ordered Mg<sub>0.5</sub>Zn<sub>1.5</sub>Rh (P2<sub>1</sub>/m) / r2SCAN meta-GGA / unscreened plasma energy of the conduction electrons: 4.25 eV / minimum Drude plasma frequency over polarization directions: 3.33 eV / energy of the lowest-lying plasmon: 15.42 eV / Q<sub>LSP</sub> (−ε′/ε″) at 633 nm: 0.25 / percentage of solar radiation absorbed by an opaque slab: 42 % / light transmittance τ<sub>v</sub> of a 10 nm layer: 27 %
HfZrTi2N4 (P2/m) / r2SCAN meta-GGA / unscreened plasma energy of the conduction electrons: 6.99 eV / minimum Drude plasma frequency over polarization directions: 6.72 eV / energy of the lowest-lying plasmon: 15.21 eV / Q<sub>LSP</sub> (−ε′/ε″) at 633 nm: 3.4 / percentage of solar radiation absorbed by an opaque slab: 21 % / light transmittance τ<sub>v</sub> of a 10 nm layer: 65 %
PtSi (platinum silicide) (Cmcm) / r2SCAN meta-GGA / unscreened plasma energy of the conduction electrons: 4.29 eV / minimum Drude plasma frequency over polarization directions: 3.72 eV / energy of the lowest-lying plasmon: 21.16 eV / percentage of solar radiation absorbed by an opaque slab: 49 % / light transmittance τ<sub>v</sub> of a 10 nm layer: 33 % / hyperbolic bandwidth: 0.00 eV [measured: PtSi (Pnma): plasma energy = 3.69 eV (film, IR ellipsometry)]
ScNdSi (I4/mmm) / r2SCAN meta-GGA / unscreened plasma energy of the conduction electrons: 2.23 eV / minimum Drude plasma frequency over polarization directions: 1.58 eV / energy of the lowest-lying plasmon: 13.87 eV / percentage of solar radiation absorbed by an opaque slab: 52 % / light transmittance τ<sub>v</sub> of a 10 nm layer: 29 % / hyperbolic bandwidth: 0.00 eV
TaRh2Pt3 (Fddd) / r2SCAN meta-GGA / unscreened plasma energy of the conduction electrons: 3.52 eV / minimum Drude plasma frequency over polarization directions: 2.96 eV / Q<sub>LSP</sub> (−ε′/ε″) at 633 nm: 0.34 / percentage of solar radiation absorbed by an opaque slab: 31 % / light transmittance τ<sub>v</sub> of a 10 nm layer: 17 % / hyperbolic bandwidth: 0.00 eV
NiCa<sub>2</sub>Sr (Cmcm) / r²SCAN+rVV10 / unscreened plasma energy of the conduction electrons: 2.47 eV / minimum Drude plasma frequency over polarization directions: 2.16 eV / energy of the lowest-lying plasmon: 5.65 eV / Q<sub>LSP</sub> (−ε′/ε″) at 633 nm: 0.69 / percentage of solar radiation absorbed by an opaque slab: 36 % / light transmittance τ<sub>v</sub> of a 10 nm layer: 39 %
Zn<sub>4</sub>Ag<sub>3</sub>Cu<sub>2</sub> (C2/m) / r2SCAN meta-GGA / unscreened plasma energy of the conduction electrons: 7.61 eV / minimum Drude plasma frequency over polarization directions: 6.75 eV / energy of the lowest-lying plasmon: 10.02 eV / Q<sub>LSP</sub> (−ε′/ε″) at 633 nm: 2.9 / percentage of solar radiation absorbed by an opaque slab: 19 % / light transmittance τ<sub>v</sub> of a 10 nm layer: 44 %
FeCrB<sub>2</sub> (Pmc2<sub>1</sub>) / r2SCAN meta-GGA / unscreened plasma energy of the conduction electrons: 2.94 eV / minimum Drude plasma frequency over polarization directions: 2.60 eV / percentage of solar radiation absorbed by an opaque slab: 43 % / light transmittance τ<sub>v</sub> of a 10 nm layer: 20 % / hyperbolic bandwidth: 0.00 eV / average imaginary part of the interband relative permittivity (800–2500 nm): 38
W3Ru3Pt2 (Pmmm) / r2SCAN meta-GGA / unscreened plasma energy of the conduction electrons: 4.93 eV / minimum Drude plasma frequency over polarization directions: 4.39 eV / energy of the lowest-lying plasmon: 13.77 eV / Q<sub>LSP</sub> (−ε′/ε″) at 633 nm: 0.11 / percentage of solar radiation absorbed by an opaque slab: 33 % / light transmittance τ<sub>v</sub> of a 10 nm layer: 11 %
ordered Ni<sub>3</sub>Ga<sub>0.5</sub>Al<sub>0.5</sub> (P4/mmm) / r2SCAN meta-GGA / unscreened plasma energy of the conduction electrons: 4.12 eV / minimum Drude plasma frequency over polarization directions: 3.97 eV / energy of the lowest-lying plasmon: 18.73 eV / Q<sub>LSP</sub> (−ε′/ε″) at 633 nm: 0.52 / percentage of solar radiation absorbed by an opaque slab: 33 % / light transmittance τ<sub>v</sub> of a 10 nm layer: 19 %
YMg15 (P-6m2) / r2SCAN meta-GGA / unscreened plasma energy of the conduction electrons: 4.27 eV / minimum Drude plasma frequency over polarization directions: 2.98 eV / energy of the lowest-lying plasmon: 10.94 eV / Q<sub>LSP</sub> (−ε′/ε″) at 633 nm: 2.0 / percentage of solar radiation absorbed by an opaque slab: 16 % / light transmittance τ<sub>v</sub> of a 10 nm layer: 25 %
Al<sub>2</sub>GaY<sub>3</sub> (P-3m1) / r2SCAN meta-GGA / unscreened plasma energy of the conduction electrons: 3.83 eV / minimum Drude plasma frequency over polarization directions: 3.67 eV / energy of the lowest-lying plasmon: 13.68 eV / Q<sub>LSP</sub> (−ε′/ε″) at 633 nm: 0.07 / percentage of solar radiation absorbed by an opaque slab: 41 % / light transmittance τ<sub>v</sub> of a 10 nm layer: 16 %